First-principles data

Compound  Symmetry  Case  Functional  Result  measured
Ba<sub>3</sub>Zn<sub>2</sub>Sn<sub>3</sub>  Cmcm  119Sn Mössbauer parameters  r2SCAN  site-averaged isomer shift δ<sub>IS</sub> (CaSnO<sub>3</sub> or SnO<sub>2</sub> reference) 1.94 mm/s  -
SrNiCuSi  P-6m2  -  PBEsol  elastic constant C<sub>33</sub> 114.5 GPa; elastic constant C<sub>44</sub> 17.66 GPa; ν (Hill average) 0.298; polycrystalline P-wave velocity 4.869 km s⁻¹; speed of sound (shear waves, polycrystal) 2.610 km s⁻¹; θ<sub>D</sub>^el 328.1 K  -
La<sub>11</sub>Mg<sub>9</sub>Ag<sub>4</sub>  Cmmm  -  r2SCAN  electric field gradient V<sub>zz</sub> at Ag 9.76 ×10²¹ V/m²; asymmetry parameter η of the Ag EFG tensor 0.34  -
Rh3Zn2Ge2  R-3m  -  r2SCAN  Ge quadrupolar coupling magnitude 53.1 MHz; highest Ge NQR frequency 8.85 MHz  -
marcasite FeTe<sub>2</sub>  -  temperature: 300  r2SCAN  c-axis lattice thermal conductivity at 300 K from the Boltzmann transport equation with r2SCAN 18.34 W/(m·K)  thermal conductivity = 3.36 W/(m K) (polycrystal, 300 K, measured total)
PtTi<sub>4</sub>Al<sub>5</sub>  P4/m  -  r2SCAN  density of electronic states g(E) within roughly 0.2 eV on either side of the Fermi level 0.543 states/eV per atom  -
Al<sub>2</sub>Sn(BO<sub>3</sub>)<sub>2</sub>F<sub>2</sub>  I4<sub>1</sub>/amd  -  r2SCAN  G 43.5 GPa; Young's modulus of elasticity 109 GPa; Poisson ratio (ν) 0.25; crystal density 3.01 g cm⁻³; B 68.0 GPa; universal anisotropy index A^U 0.96  -
Tm<sub>2</sub>Ir<sub>9</sub>B<sub>6</sub>  P6/mmm  -  r2SCAN  ΔE<sub>f</sub> -0.66 eV per atom  -
Li<sub>2</sub>AgF<sub>6</sub>  P-1  -  r2SCAN  G 10 GPa; Young's modulus of elasticity 27 GPa  -
Pt<sub>2</sub>AgIn<sub>4</sub>  R-3m  -  r2SCAN  interband imaginary permittivity ε″ at 3 eV 12; interband imaginary permittivity ε″ at 5 eV 4.4  -
Sr<sub>6</sub>Mg<sub>3</sub>Zn  P2<sub>1</sub>/m  -  r2SCAN  density of electronic states at ε<sub>F</sub> 0.91 per eV per atom  -
Mg<sub>8</sub>Cu<sub>2</sub>AlZn  P422  -  PBEsol  calculated energy gap 0.00 eV  -